Calculated properties

Within r2SCAN, SrMg2Ag3 (P6/mmm) is found to have a B$_0$ of 52 GPa.
CrThO$_4$(IO$_3$)$_2$ (P2$_1$2$_1$2$_1$) was studied in r2SCAN, where its B$_0$ equals 39 GPa.
Ca$_3$Ag$_2$Zn$_7$ (R$\bar{3}$m) was studied in r2SCAN, where its B$_0$ equals 64 GPa.
Pt$_2$TiS$_6$ (C2/m) was studied in r2SCAN+rVV10, where its B$_0$ equals 41 GPa.
BiRuTcO$_6$ (P$\bar{3}$1c) was studied in r2SCAN, where its B$_0$ equals 146 GPa.
Sc$_3$AgS (Pnma) was studied in r2SCAN, where its B$_0$ equals 82 GPa.
cubic ZrC was studied in PET-OMAD, Reuss's bound at 300 K, on a structure that the potential relaxed and DFT didn't, where its B$_0$ equals 221 GPa. When it is measured, the bulk modulus is 223 GPa (cubic, polycrystal, 293 K).
Within r2SCAN, SrEr2S4 (Pnma) is found to have a B$_0$ of 68 GPa.
Within r2SCAN, Y$_6$AlGe$_2$S$_{14}$ (P3) is found to have a B$_0$ of 65 GPa.
Mg$_2$RhZn$_3$ (R$\bar{3}$m) was studied in r2SCAN, where its B$_0$ equals 101 GPa.
Hf$_4$CrAlN$_2$ (P$\bar{6}$m2) was studied in MACE-MPA-0 (machine-learned potential), where its B$_0$ equals 128 GPa.
Mn2Ga (I4/mmm) was studied in PBEsol, where its B$_0$ equals 199 GPa.
Within MACE-MPA-0 (machine-learned potential), Fe$_3$Ir$_2$Ni$_5$ (P3m1) is found to have a B$_0$ of 200 GPa.
Within r2SCAN+rVV10, Hf$_5$Bi$_4$ (P6$_3$/mcm) is found to have a B$_0$ of 105 GPa.
Within r2SCAN+rVV10, GeBr$_2$ (P2$_1$/c) is found to have a B$_0$ of 14 GPa.
Sc$_3$As$_2$S (P$\bar{3}$m1) was studied in PET-OMAD-S (machine-learned potential), where its B$_0$ equals 89 GPa.
Within r2SCAN+rVV10, Sr$_3$Ni (Cmcm) is found to have a B$_0$ of 19 GPa.
Sr$_2$AgAl$_7$ (P$\bar{4}$m2) was studied in r2SCAN, where its B$_0$ equals 60 GPa.
Within r2SCAN+rVV10, Y$_5$PTe$_4$ (I4/mmm) is found to have a B$_0$ of 67 GPa.
Within MACE-MPA-0 (machine-learned potential), NaLiPdZnO$_4$ (P2/m) is found to have a B$_0$ of 86 GPa.
MoP2O8 (P21212) was studied in r2SCAN+rVV10, where its B$_0$ equals 53 GPa.
Within PBEsol, ordered Sn$_{0.5}$Ge$_{2.5}$N$_4$ (F$\bar{4}$3m) is found to have a B$_0$ of 219 GPa.
Within r2SCAN, Na$_2$SiTeO$_6$ (R3) is found to have a B$_0$ of 103 GPa.
Within MACE-MPA-0 (machine-learned potential), Co$_6$PdNi$_5$ (Immm) is found to have a B$_0$ of 213 GPa.
CoP$_2$O$_7$ (P$\bar{1}$) was studied in r2SCAN+U, where its B$_0$ equals 28 GPa.
Within r2SCAN, Zr$_2$Ir$_6$B (Fm$\bar{3}$m) is found to have a B$_0$ of 292 GPa.
LaBi$_2$ (Cmce) was studied in r2SCAN, where its B$_0$ equals 51 GPa.
HgWO$_4$ (C2/c) was studied in r2SCAN, where its B$_0$ equals 80 GPa. Experimentally, it has a bulk modulus of 72.7 GPa (powder, high-pressure X-ray diffraction to 16 GPa).
Within r2SCAN+rVV10, Sr$_4$S$_3$ (R$\bar{3}$m) is found to have a B$_0$ of 40 GPa.
Within optPBE-vdW, Hf$_2$OsAl$_3$ (P6$_3$/mmc) is found to have a B$_0$ of 155 GPa.
Within r2SCAN, Cu$_2$HgGeSe$_2$S$_2$ (C2) is found to have a B$_0$ of 69 GPa.
Within r2SCAN, V2Ru5P (Pbam) is found to have a B$_0$ of 291 GPa.